(001)-oriented O3RaSi surface (#2) by DFT (r2SCAN) -> surface energy γ 0.35 J m⁻²
AsIn3Se6 (#2) by r2SCAN+rVV10 -> nearest-neighbour bond length d(As–Se) 2.41 angstrom, nearest-neighbour bond length d(In–Se) 2.56 angstrom
NaFe2I2Br6 (P-1) by hybrid DFT (HSE06) -> maximum absolute local magnetic moment on Fe (atomic-sphere integration) 3.89 μ_B, maximum absolute local magnetic moment on I (atomic-sphere integration) 0.16 μ_B, maximum absolute local magnetic moment on Br (atomic-sphere integration) 0.14 μ_B
Ag3As6Si5 (#217) by r2SCAN+rVV10 -> bulk modulus B0 73 GPa
CuPdSe3 (P21/m) by DFT (r2SCAN) -> reflectance at a wavelength of 450 nm 54 %, reflectance at a wavelength of 550 nm 60 %, reflectance at a wavelength of 633 nm 59 %, reflectance at a wavelength of 650 nm 59 %
AsBr6KLi2 (#148) by DFT (PBEsol) -> cell volume per atom 30.1 A^3/atom
LaCu2 (P6/mmm) by DFT (r2SCAN) -> Re(ε) at 633 nm -12, absorptive part ε2 of the complex permittivity for 633 nm light 6.7
Ba2Cs3S6U (#12) by r2SCAN+rVV10 -> 11 component of the elastic stiffness tensor in Voigt notation 63.1 GPa, 12 component of the elastic stiffness tensor in Voigt notation 22.6 GPa, 13 component of the elastic stiffness tensor in Voigt notation 20.8 GPa, 22 component of the elastic stiffness tensor in Voigt notation 60.8 GPa, 23 component of the elastic stiffness tensor in Voigt notation 18.7 GPa, 33 component of the elastic stiffness tensor in Voigt notation 55.2 GPa
Sc2MgIr3 (Cmmm) by DFT (r2SCAN) -> Sc 3d partial density of states at the Fermi level per eV per Sc atom 0.25, Ir 5d partial density of states at the Fermi level per eV per Ir atom 0.23
ZrSe3 (zirconium triselenide) (#11), platinum-on-zirconium substitution, with 25% platinum by hybrid DFT (HSE06) -> theoretical largest energy gap near the Fermi level 0.358 eV, theoretical energy gap between occupied and unoccupied states 0.358 eV; vs lab value: undoped ZrSe3 (ZrSe3 type, P21/m): optical gap 1.2 eV (optical absorption)
Mn6FeIr (P4/mmm) by DFT (r2SCAN) -> reflectance dip wavelength 430 nm, reflectivity at the dip 54 %
amorphous SiNH (atomic ratio Si:N:H = 83:7:10, density 2.344 g/cm³) by DFT (r2SCAN) (remark: a learned potential made the glass) -> zero-frequency dielectric constant 14.507
CaCu5-type LaNi5 (P6/mmm) by DFT (PBE) -> shear modulus of a randomly oriented polycrystal 58.6 GPa, polycrystalline Young's modulus E 154 GPa, Poisson coefficient ν in the isotropic approximation 0.311, C11 202 GPa, C12 107 GPa, C13 87.0 GPa; vs lab value: shear modulus 59.2 GPa (ultrasound), Young's modulus 162.8 GPa (0 K, resonant ultrasound), Poisson's ratio 0.31 (ultrasound), C11 190 GPa (hexagonal), C12 96.9 GPa (hexagonal), C13 84.8 GPa (hexagonal)
Ge4La3Rh2 (#12) by DFT (r2SCAN) -> per-atom electron population of the occupied Ge(4s) states 1.3, centre of gravity of the occupied Ge 4s states with respect to the Fermi energy -8.62 eV, per-atom electron population of the occupied Ge(4p) states 2.8, centre of gravity of the occupied Ge 4p states with respect to the Fermi energy -2.65 eV
InLa2Pd4Sn (#164) by DFT (r2SCAN) -> bulk modulus B0 90 GPa
Rb2ScSe3 (#63) by r2SCAN+rVV10 -> luminous transmittance of a 10 nm thick film 92 %, bandwidth of hyperbolic dispersion 1.96 eV, average interband dielectric loss factor ε″ over the 800–2500 nm band 0.14
Sr3Ni7B2 (R-3m) by DFT (r2SCAN) -> Re(ε) at 633 nm -3.9, absorptive part ε2 of the complex permittivity for 633 nm light 15
CmTiO3Cl (#12) by DFT (r2SCAN) -> electron effective mass 8.20 m_0
Cu2Al5 (I4/mmm), -2.25% biaxial strain in the (100) plane by DFT (r2SCAN) -> cell volume per atom 14.2 A^3/atom
Co2Nb2Pd (#127) by DFT (r2SCAN) -> Re(ε) at 633 nm 9.6, absorptive part ε2 of the complex permittivity for 633 nm light 28
Mg3FeO4 (P21/m) by r2SCAN+U -> main component Vzz of the EFG tensor at Fe 14.4 ×10²¹ V/m², Fe quadrupolar asymmetry parameter ηQ 0.05
ZrTiBi4 (I422) by r2SCAN+rVV10 -> bare conduction-electron plasma energy Ep 2.10 eV, lowest unscreened intraband plasma energy over electric-field directions 1.78 eV, energy of the lowest plasmon mode 16.69 eV, solar absorptivity of the opaque material 41 %, luminous transmittance of a 10 nm thick film 14 %, bandwidth of hyperbolic dispersion 0.00 eV
interface between Yb3Si5 and InAlAs2(110) by r2SCAN with HSE06 band edges (remark: this method failed a lab check: a barrier's change between two contacts on one III–V crystal; this method failed a lab check: a barrier's change between two nitrides or other such compounds on Si or Ge) -> n-SBH 0.30 eV, p-SBH 1.06 eV
PrAgSb2 (P4/nmm) by r2SCAN+rVV10 -> interband ε2 at 3 eV 15, interband ε2 at 5 eV 7.9